First-principles data

We ran MACE-MPA-0 (machine-learned potential) on N2NbTa (space group No. 8) and found that its volume is 12.7 Å³ per atom. When TlNiInF6 (space group P312) is calculated with SCAN+rVV10, the volume is 16.8 Å³ per atom. When LuAG (Al5Lu3O12) is calculated with DFT-r2SCAN, the volume is 10.5 Å³ per atom. Experimentally, Ba2ClCsS4Sn (P21/c) has a volume of 30.44 Å³/atom (153 K, diffraction). When Ba2ClCsS4Sn (space group No. 14) is calculated with AM05, the volume is 31.0 Å³ per atom. Measurements on CuInS2 (I-42d) find a volume of 21.22 Å³/atom (diffraction). We ran DFT (LDA) on chalcopyrite CuInS2 and found that its volume is 20.1 Å³ per atom. We ran PET-OMAD-S (machine-learned potential) on InAl3As2Sb2 (space group R3m) and found that its volume is 27.3 Å³ per atom. When MnFe2Ga (space group P4/mmm) is calculated with DFT-PBEsol (remark: not the ground state), the volume is 11.8 Å³ per atom. When NiPb2Sr (space group No. 63) (P = 4.5 GPa) is calculated with DFT-PBEsol, the volume is 24.2 Å³ per atom. We ran DFT-r2SCAN on Ir4Mg3V (space group No. 123) and found that its volume is 14.3 Å³ per atom. When Sr2Ir3AuSb4 (space group P-4m2) is calculated with DFT-r2SCAN, the volume is 22.9 Å³ per atom. When Bi2Mg2Sr (space group No. 69) is calculated with Hartree-Fock, the volume is 34.0 Å³ per atom. We ran DFT-r2SCAN on MgS2Zn (space group No. 160) and found that its volume is 21.0 Å³ per atom. When Ga2Ge7 (space group Pmma) is calculated with DFT-PBEsol, the volume is 21.8 Å³ per atom. We ran MACE-MPA-0 (machine-learned potential) on WMoP2Sb2 (space group Cm) (+2.4% biaxial strain in the (001) plane) and found that its volume is 18.2 Å³ per atom. Experimentally, Nb2O5 (C2/c) has a volume of 11.91 Å³/atom (diffraction). When B-Nb2O5 (nonmagnetic calculation) is calculated with r2SCAN+U+rVV10, the volume is 11.9 Å³ per atom. We ran DFT-HSE06 on Sr2CeO4 (space group Pbam) and found that its volume is 16.2 Å³ per atom. We ran r2SCAN+U on Mn2O7RaY2 (space group No. 139) and found that its volume is 12.8 Å³ per atom. When MgSb4Se7 (space group No. 12) is calculated with r2SCAN+rVV10, the volume is 26.9 Å³ per atom. We ran DFT-r2SCAN on AcBi2Li2Na (space group No. 164) and found that its volume is 27.3 Å³ per atom. When C12H9BrClN3O4 (space group No. 2) is calculated with r2SCAN+rVV10, the volume is 11.1 Å³ per atom. We ran DFT-r2SCAN on Heusler GaRu2Ti (space group No. 225) and found that its volume is 13.9 Å³ per atom. When In2SnZn2 (space group No. 127) is calculated with DFT-r2SCAN, the volume is 22.1 Å³ per atom. When Br5CdIn2Rb (space group No. 140) is calculated with r2SCAN+rVV10, the volume is 31.7 Å³ per atom. We ran DFT-r2SCAN on GaMgPd6 (space group No. 65) and found that its volume is 15.0 Å³ per atom. We ran DFT-HSE06 on HO10V4 (space group No. 39) and found that its volume is 13.1 Å³ per atom. We ran r2SCAN+rVV10 on Ag2CuGeSe4 (space group No. 121) and found that its volume is 23.5 Å³ per atom. When GaIn2O6Y (space group No. 187) is calculated with DFT-PBEsol, the volume is 13.1 Å³ per atom. We ran DFT-HSE06 on Cu2GeP4Sn (space group No. 82) and found that its volume is 19.9 Å³ per atom. We ran r2SCAN+U on O9Sr2V3 (space group No. 9) and found that its volume is 13.2 Å³ per atom. When MgHg4SeTe4 (space group Imm2) is calculated with optB88-vdW, the volume is 33.5 Å³ per atom. When Mg2Zn3HgO6 (space group C2) is calculated with DFT-PBEsol, the volume is 10.4 Å³ per atom. We ran vdW-DF-cx on α-nitrogen (N) (initial space group Pa-3) and found that its volume is 20.9 Å³ per atom.